Computed values

Task: estimate the DFT (r2SCAN) result for lithium molybdenum oxide (Li5MoO5) in C2/m.
Answer: calculated density 3.42 g cm⁻³, energy relative to competing phases 45 meV atom⁻¹ and atomisation energy per atom 4.67 eV atom⁻¹

Task: estimate the DFT (r2SCAN) result for spinel Ni3O4 (311) (terminated by 3 O, with O beneath).
Answer: electron work function 5.8 eV

Task: estimate the r²SCAN+rVV10 with HSE06 band edges result for a Fe atom occupying a Cu lattice site (Fe_Cu) in GaCuTeSe in Cc (growth conditions giving the lowest defect formation energy).
Answer: formation energy (E_F = E_g/2) 0.68 eV

Task: estimate the r²SCAN+U+rVV10 result for indium chromium bromide (InCrBr4) in Cccm.
Answer: μ_Cr 3.58 Bohr magnetons

Task: estimate the DFT (r2SCAN) result for C36 Zn2Hf in P6_3/mmc.
Answer: Hf RMS displacement per axis at 298 K 0.068 Å and Zn RMS displacement per axis at 298 K 0.080 Å

Q: What does r²SCAN+rVV10 give for cobalt titanium telluride (CoTi4Te8) in C2/m?
A: The magnetization M is 0.1 μB/atom.

Q: What does r²SCAN+rVV10 with HSE06 band edges give for I-42d SiO2(001) on R-3m CdCN2(01-12)?
A: The valence-band offset (SiO2 minus CdCN2) is -2.51 eV and the conduction-band offset (SiO2 minus CdCN2) is 1.72 eV.

Task: estimate the DFT (LDA) result for Ag (+1.5% biaxial strain parallel to (111)) (remark: doubtful: the k-mesh, or the interpolation on it, may be too coarse).
Answer: volume per atom 17 Å^3/atom
Experimentally, unstrained Ag (Fm-3m) has a volume of 16.87 Å³/atom (diffraction).